Calculations on AgAsO<sub>4</sub> (C2/c) with r²SCAN yield a gap slope with pressure of 44.3 meV/GPa, a calculated gap slope with log volume of -1.07 eV, a calculated least direct gap slope with log volume of -1.22 eV and a hydrostatic bulk modulus of 24.2 GPa. With r²SCAN, we obtain for double perovskite LiBa2ReO6 (Fm-3m) a gap slope with pressure of 2.5 meV/GPa, a calculated gap slope with log volume of -0.24 eV, a calculated least direct gap slope with log volume of -0.28 eV and a hydrostatic bulk modulus of 94.4 GPa. Calculations on C<sub>30</sub>H<sub>28</sub>B<sub>2</sub>N<sub>2</sub>O<sub>4</sub> (P-1) with r²SCAN+rVV10 yield a gap slope with pressure of -82.0 meV/GPa, a calculated gap slope with log volume of 0.99 eV, a calculated least direct gap slope with log volume of 0.90 eV and a hydrostatic bulk modulus of 12.1 GPa. With r²SCAN+rVV10, we obtain for C10H10N2NaO4ReS2 (P-1) a gap slope with pressure of -30.6 meV/GPa, a calculated gap slope with log volume of 0.52 eV, a calculated least direct gap slope with log volume of 0.55 eV and a hydrostatic bulk modulus of 17.1 GPa. With r²SCAN+rVV10, we obtain for C<sub>24</sub>H<sub>24</sub>B<sub>2</sub>O<sub>6</sub> (P-1) a gap slope with pressure of -55.4 meV/GPa, a calculated gap slope with log volume of 0.66 eV, a calculated least direct gap slope with log volume of 0.65 eV and a hydrostatic bulk modulus of 11.9 GPa. With r²SCAN, we obtain for AlPd<sub>2</sub>Hf<sub>2</sub>Sb (I-42d) a gap slope with pressure of 8.4 meV/GPa, a calculated gap slope with log volume of -1.13 eV, a calculated least direct gap slope with log volume of -1.20 eV and a hydrostatic bulk modulus of 134 GPa. Calculations on Cr<sub>3</sub>Mn<sub>3</sub>Sb<sub>2</sub>O<sub>16</sub> (Cm) with r²SCAN+U yield a gap slope with pressure of -15.0 meV/GPa, a calculated gap slope with log volume of 2.10 eV, a calculated least direct gap slope with log volume of -0.10 eV, a log moment slope with log volume of 0.40 and a hydrostatic bulk modulus of 140 GPa. With r²SCAN, we obtain for BYF (BaY<sub>2</sub>F<sub>8</sub>) (P4/mmm) a gap slope with pressure of 74.7 meV/GPa, a calculated gap slope with log volume of -5.12 eV, a calculated least direct gap slope with log volume of -5.12 eV and a hydrostatic bulk modulus of 68.6 GPa. With r²SCAN, we obtain for NaAuI<sub>4</sub>O<sub>12</sub> (P1) a gap slope with pressure of -3.8 meV/GPa, a calculated gap slope with log volume of 0.08 eV, a calculated least direct gap slope with log volume of -0.17 eV and a hydrostatic bulk modulus of 21.0 GPa. Calculations on Zn2SiO5 (Imm2) with r²SCAN yield a gap slope with pressure of 62.5 meV/GPa, a calculated gap slope with log volume of -6.07 eV, a calculated least direct gap slope with log volume of -6.13 eV and a hydrostatic bulk modulus of 97.1 GPa. Experiment gives CaCO3 (calcite, R-3c) a bulk modulus of 73.2 GPa. Calculations on calcium carbonate (CaCO<sub>3</sub>) (P321) with r²SCAN yield a gap slope with pressure of 24.8 meV/GPa, a calculated gap slope with log volume of -2.00 eV, a calculated least direct gap slope with log volume of -0.88 eV and a hydrostatic bulk modulus of 80.5 GPa. Calculations on Y3TaO7 (Cmcm) with r²SCAN yield a gap slope with pressure of -0.5 meV/GPa, a calculated gap slope with log volume of 0.09 eV, a calculated least direct gap slope with log volume of 1.22 eV and a hydrostatic bulk modulus of 172 GPa. Calculations on BiFeSc2O6 (R3) with r²SCAN+U yield a gap slope with pressure of -0.1 meV/GPa, a calculated gap slope with log volume of 0.01 eV, a calculated least direct gap slope with log volume of -0.12 eV, a log moment slope with log volume of 0.03 and a hydrostatic bulk modulus of 165 GPa. Calculations on VLi<sub>6</sub>Cl<sub>8</sub> Suzuki phase with r²SCAN+U yield a gap slope with pressure of -5.1 meV/GPa, a calculated gap slope with log volume of 0.16 eV, a calculated least direct gap slope with log volume of 0.16 eV, a log moment slope with log volume of 0.00 and a hydrostatic bulk modulus of 30.6 GPa. Calculations on InBa<sub>2</sub>SbO (P2<sub>1</sub>/m) with r²SCAN+rVV10 yield a gap slope with pressure of -71.7 meV/GPa, a calculated gap slope with log volume of 2.51 eV, a calculated least direct gap slope with log volume of 2.30 eV and a hydrostatic bulk modulus of 35.0 GPa. Calculations on C<sub>5</sub>H<sub>5</sub>CoN<sub>5</sub>O<sub>3</sub> (P-1) with r²SCAN+rVV10 yield a gap slope with pressure of -10.8 meV/GPa, a calculated gap slope with log volume of 0.24 eV, a calculated least direct gap slope with log volume of 0.29 eV, a log moment slope with log volume of -0.02 and a hydrostatic bulk modulus of 21.8 GPa. With r²SCAN+U, we obtain for CoSr<sub>4</sub>SbO<sub>8</sub> (Cmmm) a gap slope with pressure of -2.0 meV/GPa, a calculated gap slope with log volume of 0.24 eV, a calculated least direct gap slope with log volume of 0.18 eV, a log moment slope with log volume of 0.03 and a hydrostatic bulk modulus of 117 GPa. Calculations on IrLaSbO<sub>6</sub> (P312) with r²SCAN yield a gap slope with pressure of -3.7 meV/GPa, a calculated gap slope with log volume of 0.52 eV, a calculated least direct gap slope with log volume of 0.70 eV, a log moment slope with log volume of 0.10 and a hydrostatic bulk modulus of 141 GPa. With r²SCAN, we obtain for yttrium oxyfluoride (YOF) (Pbca) a gap slope with pressure of 9.5 meV/GPa, a calculated gap slope with log volume of -1.37 eV, a calculated least direct gap slope with log volume of -1.37 eV and a hydrostatic bulk modulus of 144 GPa. In the lab, Ca2TiSiO6 (Fm-3m) shows a bulk modulus of 188 GPa (ultrasonic interferometry). With r²SCAN, we obtain for Ca2TiSiO6 (Fm-3m) a gap slope with pressure of 14.2 meV/GPa, a calculated gap slope with log volume of -3.08 eV, a calculated least direct gap slope with log volume of -3.08 eV and a hydrostatic bulk modulus of 218 GPa. Calculations on K2TcCl6 (Fm-3m) with r²SCAN+rVV10 yield a gap slope with pressure of -85.5 meV/GPa, a calculated gap slope with log volume of 1.78 eV, a calculated least direct gap slope with log volume of 1.40 eV, a log moment slope with log volume of 0.09 and a hydrostatic bulk modulus of 20.8 GPa. Calculations on WCsO<sub>2</sub>F<sub>3</sub> (Imma) with r²SCAN yield a gap slope with pressure of 20.6 meV/GPa, a calculated gap slope with log volume of -0.45 eV, a calculated least direct gap slope with log volume of -0.51 eV and a hydrostatic bulk modulus of 21.9 GPa. Calculations on BaZn<sub>2</sub>As<sub>2</sub>O<sub>8</sub> (P2<sub>1</sub>/c) with r²SCAN yield a gap slope with pressure of 39.2 meV/GPa, a calculated gap slope with log volume of -2.02 eV, a calculated least direct gap slope with log volume of -2.02 eV and a hydrostatic bulk modulus of 51.6 GPa. Calculations on palladium tetrafluoride (PdF<sub>4</sub>) (Fdd2) with r²SCAN yield a gap slope with pressure of 7.4 meV/GPa, a calculated gap slope with log volume of -0.25 eV, a calculated least direct gap slope with log volume of -0.49 eV and a hydrostatic bulk modulus of 33.1 GPa.